Calculated properties

BiTlF4 (space group Pmn21) was studied in r2SCAN, where its magnetic moment equals 0.00 μB/atom.
PbSnO3 (space group R3c) was studied in at 0 K, r²SCAN, where its largest clamped Pockels coefficient r equals 11.59 pm/V, its clamped n³r in the best direction equals 146.3 pm/V and its largest clamped n³r over the permittivity along the field equals 2.91 pm/V.
Within Boltzmann equation in PET-MAD, on a structure that the potential relaxed and DFT didn't, AlYTe3 (space group R3m) (temperature: 300) is found to have a mean lattice thermal conductivity at 300 K by the Boltzmann equation in a learned potential of 6.50 W/(m K), a lattice thermal conductivity in its best direction at 300 K by the Boltzmann equation in a learned potential of 9.14 W/(m K), a lattice thermal conductivity in its worst direction at 300 K by the Boltzmann equation in a learned potential of 1.20 W/(m K), a ratio of the best direction's lattice thermal conductivity to the worst's at 300 K by the Boltzmann equation in a learned potential of 7.62, a mean lattice thermal conductivity with one isotope of each element at 300 K by the Boltzmann equation in a learned potential of 6.75 W/(m K) and a mean width of the phonons, as a share of their frequency, at 300 K by the Boltzmann equation in a learned potential of 0.9 %.
Within AM05, YSeH (space group P-6m2) (+0.8% uniaxial strain along [11-20]) is found to have a volume of 16.3 Å³/atom.
Within r²SCAN+rVV10, brannerite-type CdV2O6 (space group C2/m) is found to have a shear modulus of 50 GPa and a Young's modulus of 131 GPa.
Within r²SCAN+U, Fe5Mn2O12 (space group P1) is found to have a largest atomic moment of 3.93 μB, a magnetisation of 0.00 T and a lead of parallel spins over the best other order of -138 meV per magnetic atom.
TlSbSe2 (space group C2/c) was studied in r2SCAN, where its density equals 6.44 g/cm³, its energy above competing phases equals 17 meV/atom and its cohesive energy equals 2.80 eV/atom.
AlRuNi (space group P3m1) (on the lattice of NiCuAl) was studied in PBEsol, where its lowest optical phonon at the zone centre (negative if imaginary) equals 129.5 cm⁻¹.
A sheet of 2H-SnS2 (space group P-3m1) (1 layer) was studied in PBE+D3(BJ), where its cleavage energy equals 0.32 J/m2.
Within r2SCAN, Ba5Pd3H2 (space group C2/m) is found to have a calculated band gap of 0.00 eV.
ZnMnO3 (space group R-3) was studied in r2SCAN, where its density equals 5.75 g/cm³ and its cohesive energy equals 4.53 eV/atom.
Within r²SCAN+rVV10, Y2C2S (space group C2/m) is found to have a least plasma energy over polarisations of 2.74 eV, a share of sunlight that a flat surface absorbs of 45 %, a plasmonic quality −ε1/ε2 at 633 nm of 0.00, a reflectance at 633 nm of 44 %, a transmittance of daylight through a film 10 nm thick of 67 % and a contrast of the reflectance between polarisations at 633 nm of 66 points.
Within VASP (PBEsol with hybrid band edges), Si, doped with 10^20.1 cm⁻³ Ga, grown at 1000 °C is found to have a log10 of the holes per cm³ of 20.10, an acceptor level of 0.0431 eV and a supersaturation of 0.213 eV.
Experiment gives HgSe (F-43m) a volume of 28.15 Å³/atom (diffraction). Within optB86b-vdW, mercury selenide (space group Pnma) is found to have a volume of 27.2 Å³/atom.
In3As2Sb (space group I-4m2) was studied in PBEsol, where its lattice constant a equals 4.417 Å, its lattice constant c equals 18.64 Å, its density equals 5.627 g/cm³ and its mean distance to the nearest neighbour equals 2.680 Å.
Within PBEsol, Sn11Ga (space group Cm) (-1.6% biaxial strain in the (001) plane) is found to have a longest distance from Ga to its first shell of neighbours of 3.398 Å and a strain normal to the (001) plane of 1.603 %.